Laboratory data

- SrHCl (P4/nmm, 6 atoms per cell, diffraction): volume of the unit cell (experimental) 117 Å³
- KBrO3 (G0_7 type, R3m, hexagonal axes, Z = 3): volume of the unit cell (experimental) 256 Å³
- NaTlO2 (CsCl2I type, R-3m, hexagonal axes, 12 atoms per cell): volume of the unit cell (experimental) 161 Å³
- Er2Ti2O7 (cubic pyrochlore, Fd-3m, Z = 8, 300 K, synchrotron powder XRD): volume of the unit cell (experimental) 1030 Å³
- Ca2Nb2O7 (Pna21, 88 atoms per cell, 293 K, diffraction): volume of the unit cell (experimental) 1120 Å³
- BeO (wurtzite, P63mc, 4 atoms per cell): volume of the unit cell (experimental) 27 Å³
- Be3Fe4Si3SO12 (P-43n, Z = 2, diffraction): volume of the unit cell (experimental) 558 Å³
- H5C6S4N (P21/c, 64 atoms per cell, 295 K, diffraction): volume of the unit cell (experimental) 917 Å³
- Eu4Bi2O (I4/mmm, Z = 2): volume of the unit cell (experimental) 426 Å³
- Yb2Zn17 (R-3m, hexagonal axes, 57 atoms per cell, diffraction): volume of the unit cell (experimental) 934 Å³
- CaSe (cF8, Fm-3m, Z = 4): volume of the unit cell (experimental) 208 Å³
- RbYS2 (R-3m, hexagonal axes, 12 atoms per cell, 302 K, diffraction): volume of the unit cell (experimental) 323 Å³
- AlSb (cubic, F-43m, 8 atoms per cell, single crystal, 300 K): volume of the unit cell (experimental) 231 Å³
- UGaNi (P-62m, 9 atoms per cell, diffraction): volume of the unit cell (experimental) 156 Å³
- Zr9Ni11 (I4/m, Z = 2, polycrystal, powder XRD): volume of the unit cell (experimental) 646 Å³
- Y5Bi3 (Pnma, Z = 4, diffraction): volume of the unit cell (experimental) 924 Å³
- SmMn2Ge2 (tetragonal ThCr2Si2-type, I4/mmm, Z = 2, 300 K, powder XRD): volume of the unit cell (experimental) 180 Å³
- KBr (rock salt, Fm-3m, 8 atoms per cell): volume of the unit cell (experimental) 287 Å³
- PbAu2 (MgCu2 type, Fd-3m, Z = 8): volume of the unit cell (experimental) 492 Å³
- Na5LaW4O16 (I41/a, 104 atoms per cell, 300 K, diffraction): volume of the unit cell (experimental) 1560 Å³
- BaHo2CuO5 (Pnma, 36 atoms per cell, diffraction): volume of the unit cell (experimental) 492 Å³
- Cs3MnCl5 (Cs3CoCl5 type, I4/mcm, 36 atoms per cell): volume of the unit cell (experimental) 1270 Å³
- Eu2Mo4O15 (P-1, Z = 3, 296 K, diffraction): volume of the unit cell (experimental) 964 Å³
- YbSiPd2 (Pnma, 16 atoms per cell, 298 K, diffraction): volume of the unit cell (experimental) 271 Å³
- Ru2CrSn (Fm-3m, 16 atoms per cell, powder XRD): volume of the unit cell (experimental) 238 Å³
- DyAl3(BO3)4 (huntite, R32, hexagonal axes, Z = 3): volume of the unit cell (experimental) 543 Å³
- Be2Fe (MgZn2 type (C14), P63/mmc, 12 atoms per cell, β form): volume of the unit cell (experimental) 105 Å³
- CaCrH2O5 (Pbca, 72 atoms per cell, diffraction): volume of the unit cell (experimental) 833 Å³
- Hg3AsSe4Br (P63mc, Z = 2, single crystal, 293 K, single-crystal X-ray diffraction): volume of the unit cell (experimental) 489 Å³
- Bi2Pt2O7 (Fd-3m, Z = 8, diffraction): volume of the unit cell (experimental) 1120 Å³
- CsScSe2O6 (Pnma, 40 atoms per cell, 298 K, diffraction): volume of the unit cell (experimental) 685 Å³
- K4W2Cl10O (I4/mmm, 34 atoms per cell, diffraction): volume of the unit cell (experimental) 898 Å³